DFT results

When BP (zincblende, F-43m) at ambient pressure is measured, the electron mass is 0.67 m_e (300 K).
Task: estimate the GGA-PBE result for zinc-blende BP [F-43m] (at 20 GPa).
Answer: average electron effective mass 0.31 mₑ

Q: What does HSE give for antifluorite Rb2Te [Fm-3m]?
A: The calculated min. direct gap is 2.791 eV.

Task: estimate the PET-OMat-S+D3(BJ) (machine-learned potential) result for a sheet of BiSbSe2Te [R3m] (2 layers).
Answer: cleaving energy 0.41 J/m2

Task: estimate the SevenNet-l3i5 (machine-learned potential) result for TiNbSi4 [F222].
Answer: frequency of the lowest Γ-point optical mode (negative values denote imaginary frequencies) 142.5 1/cm

Experimentally, FeAsO4 (monoclinic, P21/c) has a density of 4.32 g/cm³ (single crystal, specific gravity).
Task: estimate the r2SCAN+U result for FeAsO4 [P-42_1m].
Answer: mass density 5.52 g/cm3 and energy relative to competing phases 48 meV/atom

Measurements on PbF2 (Fm-3m) find a volume of 17.46 Å³/atom (diffraction).
Task: estimate the RPBE result for PbF2 [Fm-3m].
Answer: cell volume per atom 18.8 A^3/atom

Q: What does HSE06@PBE give for antifluorite K2Se [Fm-3m] (on the lattice of K2S)?
A: The calculated min. direct gap is 3.441 eV.

Q: What does MACE-MPA-0 (machine-learned potential) give for KInClBr [P4mm] (-1% biaxial strain in the (100) plane)?
A: The cell volume per atom is 30.4 A^3/atom.

Q: What does PET-OMat-S (machine-learned potential) give for RuNiAl2 [P4/mmm] (-0.8% uniaxial strain along [001])?
A: The energy relative to the unstrained structure is 0.559 meV/atom and the uniaxial stress (+ tensile, − compressive) is -1.833 GPa.

Task: estimate the PET-MAD-S 1.6+D3(BJ) (machine-learned potential) result for a sheet of ZrSnS4 [P2/m] (1 layer).
Answer: cleaving energy 0.32 J/m2

Task: estimate the GGA-PBEsol result for the (100) surface of ordered Cs0.5Rb0.5O [Imm2] (6.3 Å film).
Answer: valence band maximum below the vacuum level 1.99 eV

Q: What does r2SCAN+rVV10 give for SiPCl [Pmn21]?
A: The cell volume per atom is 22.7 A^3/atom.

Q: What does GGA-PBE give for Ag2Sn [Fm-3m]?
A: The E_f is 0.13 eV per atom.

Task: estimate the HSE result for TlBi2O4Cl [P4/mmm].
Answer: cell volume per atom 16.7 A^3/atom

Q: What does HSE give for YZnInO4 [R3m]?
A: The E_f is -2.30 eV per atom.

Q: What does DFT-LDA give for HfTaCN [P4/mmm]?
A: The mean density of states in a window of roughly ±0.2 eV centred on EF is 0.304 states/eV per atom and the mean magnitude of the group velocity on the Fermi surface is 9.246 10⁵ m/s.